In2Sn17 (P1) by r²SCAN+rVV10 → low-frequency dielectric constant 25
LaIn3 (Pm-3m) by MACE-MPA-0 (machine-learned potential) → lowest ω_opt(Γ) (< 0 if imaginary) 66.76 1/cm
hcp Ag by PBEsol → atomic volume 17 Å3/atom [lab value: volume = 17.81 Å³/atom (diffraction)]
NiMnCl4 (P21212), element: Ni by r²SCAN+U+V → average U value from linear response theory with r²SCAN 5.32 eV, r2SCAN linear-response inter-site V averaged over the ligands 0.05 eV
HfBe (Pm-3m) by r²SCAN+rVV10 → magnetic moment per atom 0.0 Bohr magnetons per atom
VS (P63/mmc) by r²SCAN+rVV10 → current spin polarization along the optimal direction 0.0 %, maximal altermagnetic spin-splitting energy 0.00 eV, average altermagnetic spin splitting 0.000 eV, energy by which the lowest altermagnetic ordering is favored over its best non-AM competitor -176.7 meV per magnetic atom
MgCuAs (F-43m) by r2SCAN → E_form -0.4 eV atom⁻¹
Hf3ZrN4 (P4/mmm) by PET-OMAD-S (machine-learned potential) → K_0 261 GPa
LuHg2 (I4/mmm) by r2SCAN → ρ 13.80 g/cm³, cohesive energy (E_coh) 2.09 eV atom⁻¹, density of states at the Fermi level 0.435 per eV per atom
Mo2SSe3 (Pmn21), 2D sheet, 2 layers by PET-MAD-S 1.6+D3(BJ) (machine-learned potential) → energy of cleavage 0.4 J m⁻²
YAgSn2 (I4/mcm) by r2SCAN → magnetic moment per atom 0.0 Bohr magnetons per atom
KHBr2 (P4/mbm) by G0W0 from r²SCAN (with r²SCAN's spin-orbit coupling added) → minimum vertical band gap from one-shot GW with spin-orbit coupling 7.04 eV, calculated G₀W₀+SOC gap difference E_g(direct) − E_g(fundamental) 0.01 eV
BeP2O5F2 (I213) by r²SCAN+rVV10 → magnetic moment per atom 0.0 Bohr magnetons per atom
PbMnO2 (Pnma) by r²SCAN+U → atomic volume 17 Å3/atom
B1 CdO, -1.5% biaxial strain in the (111) plane by PBEsol → lowest ω_opt(Γ) (< 0 if imaginary) 260.2 1/cm
w-BN (P63mc) by PBEsol → lowest ω_opt(Γ) (< 0 if imaginary) 468.6 1/cm, lattice thermal conductivity (κ_xx + κ_yy + κ_zz)/3 at 300 K 699.3 W/m-K, basal-plane (⊥ c) lattice thermal conductivity at T = 300 K 718.2 W/m-K, lattice thermal conductivity κ_L along c at 300 K 661.5 W/m-K, isotropic average of the lattice thermal conductivity tensor at 300 K in the absence of isotopic disorder 1297 W/m-K [lab value: BN (hexagonal, P63/mmc): thermal conductivity = 390 W/(m K) (in the basal plane, 298 K, bulk), thermal conductivity = 1.7 W/(m K) (polycrystal, along c, 298 K, pyrolytic BN, textured); BN (phase not stated): thermal conductivity = 60 W/(m K) (ceramic, 298 to 373 K)]